First-principles data

BaRu2P2 (I4/mmm, tetragonal) by r2SCAN (remark: metallic, and in good metals electrons carry most of the heat) => electronic thermal conductivity from the Wiedemann–Franz law at 300 K 35 W/(m·K), B/G ratio 1.87, P-wave velocity VP 5.00 km/s, shear wave velocity 2.80 km/s, mean sound velocity vm 3.11 km/s, Debye temperature (ΘD) 342 K, minimum lattice thermal conductivity κ_min 0.80 W/(m·K)
CaC2-type lutetium dicarbide (I4/mmm, tetragonal) by r2SCAN (remark: metallic, and in good metals electrons carry most of the heat) => electronic thermal conductivity from the Wiedemann–Franz law at 300 K 53 W/(m·K), B/G ratio 2.57, P-wave velocity VP 4.81 km/s, shear wave velocity 2.44 km/s, mean sound velocity vm 2.73 km/s, Debye temperature (ΘD) 349 K, minimum lattice thermal conductivity κ_min 0.99 W/(m·K)
TaNi2Te2 (Pnma, orthorhombic) by r2SCAN+rVV10 (remark: metallic, and in good metals electrons carry most of the heat) => κe at 300 K (Wiedemann–Franz, r2SCAN) 12 W/(m·K), B/G ratio 1.92, P-wave velocity VP 3.14 km/s, shear wave velocity 1.74 km/s, mean sound velocity vm 1.94 km/s, Debye temperature (ΘD) 213 K, minimum lattice thermal conductivity κ_min 0.50 W/(m·K)
HfZrCN (R3m, rhombohedral) by r2SCAN (remark: metallic, and in good metals electrons carry most of the heat) => electronic thermal conductivity from the Wiedemann–Franz law at 300 K 61 W/(m·K), B/G ratio 1.35, P-wave velocity VP 7.13 km/s, shear wave velocity 4.36 km/s, mean sound velocity vm 4.81 km/s, Debye temperature (ΘD) 620 K, minimum lattice thermal conductivity κ_min 1.7 W/(m·K)
La3BiSe2 (P-3m1, trigonal) by r2SCAN+rVV10 (remark: metallic, and in good metals electrons carry most of the heat) => κe at 300 K (Wiedemann–Franz, r2SCAN) 16 W/(m·K), B/G ratio 1.91, P-wave velocity VP 4.01 km/s, shear wave velocity 2.23 km/s, mean sound velocity vm 2.48 km/s, Debye temperature (ΘD) 236 K, minimum lattice thermal conductivity κ_min 0.48 W/(m·K)
V3PN (Cmcm, orthorhombic) by r2SCAN (remark: metallic, and in good metals electrons carry most of the heat) => electronic contribution to the thermal conductivity (WF law, PBEsol, 300 K) 10 W/(m·K), B/G ratio 2.06, P-wave velocity VP 8.27 km/s, shear wave velocity 4.49 km/s, mean sound velocity vm 5.01 km/s, Debye temperature (ΘD) 671 K, minimum lattice thermal conductivity κ_min 1.9 W/(m·K); vs measured: Debye temperature = 489 K (polycrystal, calorimetric, T^3 term of low-temperature heat capacity)
ThCr2Si2-type LaCo2Si2 (I4/mmm, tetragonal) by r2SCAN (remark: metallic, and in good metals electrons carry most of the heat) => electronic thermal conductivity from the Wiedemann–Franz law at 300 K 39 W/(m·K), B/G ratio 1.46, P-wave velocity VP 5.71 km/s, shear wave velocity 3.42 km/s, mean sound velocity vm 3.78 km/s, Debye temperature (ΘD) 445 K, minimum lattice thermal conductivity κ_min 1.1 W/(m·K)
Nb2W3Mo2 (R-3m, rhombohedral) by r2SCAN (remark: metallic, and in good metals electrons carry most of the heat) => electronic thermal conductivity from the Wiedemann–Franz law at 300 K 130 W/(m·K), B/G ratio 2.29, P-wave velocity VP 5.57 km/s, shear wave velocity 2.93 km/s, mean sound velocity vm 3.27 km/s, Debye temperature (ΘD) 384 K, minimum lattice thermal conductivity κ_min 0.99 W/(m·K)